Simulation summary

Compound & Symmetry & Method & r2SCAN+SOC band gap [eV] & observed \\
\hline
LuB6O9(OH)3 & R3c & r²SCAN + spin-orbit coupling & 6.68 & - \\
TlBC₄N₄ & #88 & r²SCAN + spin-orbit coupling & 5.16 & - \\
MgBa₂As₂ & #14 & r²SCAN + spin-orbit coupling & 1.72 & - \\
C₅H₆BrClN₄ & #15 & r²SCAN + spin-orbit coupling & 3.52 & - \\
ScCuS₂ & #160 & r²SCAN + spin-orbit coupling & 0.82 & ScCuS2 (P3m1): band gap = 1.8 eV (optical absorption) \\
KNaLiPS4 & I-4 & r²SCAN + spin-orbit coupling & 3.05 & - \\
BaSr5O6 & C2/m & r²SCAN + spin-orbit coupling & 3.42 & - \\
TiCu₃NaS₄ & #215 & r²SCAN + spin-orbit coupling & 1.77 & - \\
PbBi2F8 & C2/m & r²SCAN + spin-orbit coupling & 4.04 & - \\
GaLaO₃ & #74 & r²SCAN + spin-orbit coupling & 4.19 & GaLaO3 (orthorhombic perovskite, Pnma): band gap = 4.4 eV \\
double perovskite NbScBa₂O₆ & #225 & r²SCAN + spin-orbit coupling & 3.19 & - \\
ZrSr₂Te₄ & #55 & r²SCAN + spin-orbit coupling & 0.35 & - \\
uranophane (CaU₂Si₂O₁₀(OH)₂·5H₂O) & #4 & r²SCAN + spin-orbit coupling & 2.06 & - \\
CuBaF₅ & #71 & r²SCAN + spin-orbit coupling & 0.39 & - \\
Ga2ZrCl6 & P21/c & r²SCAN + spin-orbit coupling & 2.80 & - \\
PaSr₂K₃O₆ & #12 & r²SCAN + spin-orbit coupling & 3.66 & - \\
LaB₂O₄Br & #2 & r²SCAN + spin-orbit coupling & 3.88 & - \\
C10H6Cd2O10 & C2/c & r²SCAN + spin-orbit coupling & 3.19 & - \\
SnLa₂Se₄ & #12 & r²SCAN + spin-orbit coupling & 1.26 & - \\
Ag3TaBr2Cl6 & C2/m & r²SCAN + spin-orbit coupling & 1.36 & - \\
SrCaSi & P4/nmm & r²SCAN + spin-orbit coupling & 0.63 & - \\
KPbScCl6 & P-31c & r²SCAN + spin-orbit coupling & 3.89 & - \\
C₁₅H₁₂N₆OPbS₂ & #2 & r²SCAN + spin-orbit coupling & 2.41 & - \\
CsH₂BrF₈ & #12 & r²SCAN + spin-orbit coupling & 3.93 & - \\
Al₂SnO₇B₂ & #155 & r²SCAN + spin-orbit coupling & 4.20 & - \\
KTaP2O6(P2O7) & P212121 & r²SCAN + spin-orbit coupling & 4.21 & - \\
C13H14N2O3 & P-1 & r²SCAN + spin-orbit coupling & 2.43 & - \\
Rb₂B₁₀O₁₄(OH)₄·H₂O & #2 & r²SCAN + spin-orbit coupling & 6.59 & - \\
C₆H₁₂N₂S₄ & #12 & r²SCAN + spin-orbit coupling & 2.53 & - \\
AlCuTeSe & #24 & r²SCAN + spin-orbit coupling & 1.11 & - \\
C12H8O4Pb & C2/c & r²SCAN + spin-orbit coupling & 2.12 & - \\
RbCd4P3 & R-3m & r²SCAN + spin-orbit coupling & 0.29 & - \\